With r²SCAN, we obtain for CeHfCo6B4 in P6/mmm (no spin) a shear modulus of 125 GPa and a Young's modulus of 317 GPa.
Calculations on the uranium nickel carbide U2NiC2 in I4/mmm (no spin) with r²SCAN yield a shear modulus of 44.4 GPa and a Young's modulus of 123 GPa.
Calculations on the magnesium zirconium nitride MgZrN2 in P4/mmm with r²SCAN yield a shear modulus of 160 GPa and a Young's modulus of 385 GPa.
With r²SCAN, we obtain for GdTiSi in P4/nmm a shear modulus of 55.5 GPa and a Young's modulus of 137 GPa.
Calculations on the sodium europium tungsten oxide NaEuW2O6 in Imm2 with r²SCAN yield a shear modulus of 85 GPa and a Young's modulus of 219 GPa.
With r2SCAN+U, we obtain for the bismuth iron oxide BiFeO3 in P63/mmc a shear modulus of 50 GPa and a Young's modulus of 136 GPa.
With r²SCAN, we obtain for LuSbTe in P4/nmm a shear modulus of 35 GPa and a Young's modulus of 89 GPa.
Calculations on AgAlSnS4 in Imma with r²SCAN yield a shear modulus of 30 GPa and a Young's modulus of 80 GPa.
Calculations on Heusler MnNi2Ge in Fm-3m with r²SCAN yield a shear modulus of 35 GPa and a Young's modulus of 99 GPa.
Calculations on intermetallic Lu3Y2AgAu4 in R-3m with r²SCAN yield a shear modulus of 35 GPa and a Young's modulus of 94 GPa.
Calculations on the lanthanum nickel antimonide LaNiSb in P63/mmc (no spin) with r²SCAN yield a shear modulus of 34 GPa and a Young's modulus of 91 GPa.
With GGA-PBE, we obtain for the beryllium boride BeB6 in C2/m a shear modulus of 156 GPa and a Young's modulus of 376 GPa.
With r2SCAN+rVV10, we obtain for the barium uranium osmium oxide BaUOsO7 in Cmcm a shear modulus of 48 GPa and a Young's modulus of 117 GPa.
Calculations on Sr2CaIr3 in P63/mmc with r²SCAN yield a shear modulus of 13 GPa and a Young's modulus of 36 GPa.
With r²SCAN, we obtain for KMn2P2 in I4/mmm a shear modulus of 26 GPa and a Young's modulus of 60 GPa.
Calculations on cubic antiperovskite ZnNi3N with GGA-PBE yield a shear modulus of 69 GPa and a Young's modulus of 186 GPa.
Calculations on ErHTe in P-6m2 with r2SCAN+rVV10 yield a shear modulus of 61 GPa and a Young's modulus of 147 GPa.
Calculations on PrPdPtB in P3212 with GGA-PBE yield a shear modulus of 39.1 GPa and a Young's modulus of 106 GPa.
In experiments on Ho2O3 (Ia-3), the shear modulus is 65.54 GPa (polycrystal, sonic resonance) and the Young's modulus is 175 GPa. Calculations on B-type Ho2O3 with GGA-PBE yield a shear modulus of 66 GPa and a Young's modulus of 173 GPa.
With r²SCAN, we obtain for the cerium zirconium oxide CeZr2O6 in P42/nmc a shear modulus of 65 GPa and a Young's modulus of 174 GPa.
With r2SCAN+U, we obtain for perovskite CrYO3 a shear modulus of 106 GPa and a Young's modulus of 272 GPa.
Calculations on the potassium europium bismuth oxide KEu2BiO in P4/mmm with r²SCAN yield a shear modulus of 32.4 GPa and a Young's modulus of 78 GPa.
With r2SCAN+rVV10, we obtain for NbAsTe in Immm a shear modulus of 59 GPa and a Young's modulus of 148 GPa.
With r²SCAN, we obtain for LaAsS in Pnma a shear modulus of 48 GPa and a Young's modulus of 119 GPa.